Simulation summary

Ir2PdPtO8 (space group Immm) | DFT (PBEsol) (remark: doubtful: the cell and its end members may not have kept one structure) | excess enthalpy over a mechanical mixture of Cmmm IrPdO4 and Cmmm IrPtO4: -3.367 meV atom⁻¹
Mn5Sn(PO4)6 (space group P1) | hybrid DFT (HSE06) | theoretical min. direct gap: 2.31 eV | theoretical band gap including spin-orbit coupling: 1.95 eV
Mg2Pd10Al3Ga (space group Amm2) | DFT (r2SCAN) | heat of formation: -0.76 eV/atom
Ca2CdI6 (space group P-31m), sheet, 1 layer | rVV10 | theoretical bandgap energy: 2.67 eV
Fe5Ni5Si6 (space group Amm2), double counting: fixed, bands: r2scan, kelvin: 600 | r2SCAN+DMFT at 600 K with a fixed double counting, paramagnetic | DMFT gap in the paramagnetic phase: 0.0 eV | largest long-lived local moment along one axis in paramagnetic DMFT: 0.95 μ_B | maximum root-mean-square z component of the instantaneous local moment in DMFT: 1.91 μ_B
Sr2GaTaO6 (space group I4/m) | DFT (r2SCAN) | theoretical Kane energy at the minimum direct band gap: 0.00 eV
HfGeSi2O8 (space group P3), (0001) plane strained biaxially by +1.6%, remaining dimensions unchanged | DFT (r2SCAN) | me*: 0.62 m_e
Rb2CuClF3 (space group Aea2) | r2SCAN shifted to the HSE06 gap | static refractive index n(0): 1.50 | high-frequency dielectric constant: 2.26 | index of refraction n for 589 nm light: 1.52 | Δn (long-wavelength limit): 0.027 | Δn(589 nm): 0.027 | constringence: 52
CaWO4 (space group I41/a), geometry optimized with r2SCAN | RPA | K0: 79 GPa; vs experiment: bulk modulus 76.5 GPa (scheelite, single crystal, 298 K, adiabatic)
YAuO2 (space group P63/mmc) | GW (G0W0@PBE) | theoretical bandgap energy: 3.70 eV
TiRhGa (space group P63/mmc) | DFT (r2SCAN) | fractional change in magnetic moment per fractional change in volume: 2.76 | bulk modulus B: 175 GPa
Tl3Sm2ErSe6 (space group C2/m) | r2SCAN+rVV10 (remark: 4f levels left out) | E_hull: 2 meV atom⁻¹ | density: 7.42 g/cm³ | E_form (SOC): -1.563 eV/atom
HfW2O8 (space group C2/m) | PET-MAD-S 1.6+D3(BJ) (machine-learned potential) (remark: doubtful: it relaxed to a cell whose proportions differ from the given one's by over 8%) | volume: 14.8 Å³ per atom
filled skutterudite LaOs4P12 (space group Im-3) | DFT (r2SCAN) | K0: 186 GPa; vs experiment: bulk modulus 190 GPa (powder, high-pressure synchrotron XRD)
Hg2P3Cl (space group C2/c), interstitial H | r2SCAN with HSE06 band edges | charge-state transition level (+/-) referenced to the VBM: 1.48 eV | charge-state transition level (+/-) under the CBM: 0.26 eV
GaN (0001) contacted by Hf5Ge3 | r2SCAN with HSE06 band edges (remark: this method failed its lab check) | n-SBH: 0.71 eV | p-SBH: 2.44 eV